Calculated properties

crystal; space group; case; functional; remark; result; experimental value
CoFeAlSe4; P4122; -; r²SCAN shifted to the HSE06 gap; -; "calculated offset of the absorption onset above the band gap 0.06 eV; photon energy hν at the 10 per micron onset of direct absorption 1.91 eV; direct optical absorption coefficient α at λ = 589 nm 24 per μm; photovoltaic efficiency limit of a 0.5 μm film from direct optical transitions 25.2 %"; -
(10-10)-oriented BaHfSi3O9 surface; P-6c2; -; r2SCAN; may be polar; γ_surf 1.7 J/m²; -
Mg2TeS; I-42d; calculated at 300 K; r²SCAN+rVV10; -; "heat-carrier mean free path (median) 140 nm; median phonon group velocity (heat-carrying modes) 2.3 km s⁻¹; median lifetime of heat-carrying phonons 54 ps"; -
CaAgSF; P4/nmm; -; r2SCAN; -; "DOS effective mass m_d* of the conduction band 0.40 mₑ; 300 K effective density of conduction-band states N_C 6.4e+18 per cm³; ΔE to next CB 2.26 eV; hole effective mass 1.3 mₑ; valence-band density-of-states effective mass 5.0 mₑ; valence band effective density of states N_v at room temperature 2.8e+20 per cm³"; -
TlBaLaBr6; P-31c; -; r²SCAN+rVV10; -; volume per atom 41 Å3/atom; -
C8H4F4N2O; P-1; -; r²SCAN+rVV10 shifted to the HSE06 gap; -; "principal refractive index at 589 nm (axis inclined 39° to c) 1.44; refractive index for 589 nm light polarised at an angle of 13° to the b-axis 1.82; n (λ = 589 nm, E at 49° to a) 2.00"; -
Ni2PdF6; P-31m; -; r²SCAN+U; -; "Bader partial charge averaged over Ni sites 1.49 e; Bader partial charge averaged over Pd sites 1.37 e; Bader partial charge averaged over F sites -0.73 e"; -
CuAu-ordered Ga2SbAs; P-4m2; holes; HSE06 + SOC; -; "Seebeck coefficient (1e+18 cm⁻³ doping, 600 K) 469 μV/K; Seebeck coefficient (1e+19 cm⁻³ doping, 600 K) 295 μV/K; Seebeck coefficient (1e+20 cm⁻³ doping, 600 K) 141 μV/K"; -
ErPd2Si2; I4/mmm; -; r2SCAN; -; volume per atom 17 Å3/atom; volume = 16.34 Å³/atom (diffraction)
Fe3Ni4Rh; Pmma; -; r2SCAN; -; magnetic moment per atom 1.6 Bohr magnetons per atom; -
Sr2SiS4; P21; -; r²SCAN+rVV10; -; calculated energy band gap 3.4 eV; Sr2SiS4 (monoclinic P21/m): band gap = 4.35 eV (powder, diffuse reflectance)
CaxSr1−xV4O9 (x = 0.875); P4/n; disordered solid solution; r²SCAN+U; -; volume per atom 12 Å3/atom; -
ferroelectric orthorhombic zirconium dioxide; -; Ti_{Zr} center, in the growth environment that most promotes this defect; r²SCAN with HSE06 band edges; -; "formation energy at the VBM for charge state -1 4.72 eV; formation energy at the VBM for charge state -2 9.56 eV"; -
W0.4Pb0.36Te0.24O2.04 glass; -; -; r²SCAN+rVV10; a learned potential made the glass; "Cahill-Watson-Pohl minimum thermal conductivity at room temperature 0.47 W/(m·K); Cahill-Pohl lower limit to the thermal conductivity at high T 0.48 W/(m·K); speed of sound (longitudinal) 2.74 km s⁻¹; transverse sound velocity 1.42 km s⁻¹"; -
La2Ir4Ga3Al; P-4m2; -; r2SCAN; -; "ε_1 at 633 nm 2.7; imaginary part of the dielectric constant at a wavelength of 633 nm 24"; -
CaLa3Rh; Pm-3m; -; r2SCAN; -; "ε″ (interband, 0.5 eV) 70; ε″ (interband, 0.75 eV) 55; ε″ (interband, 1 eV) 25; ε″ (interband, 1.25 eV) 22; ε″ (interband, 1.5 eV) 15; ε″ (interband, 2 eV) 14"; -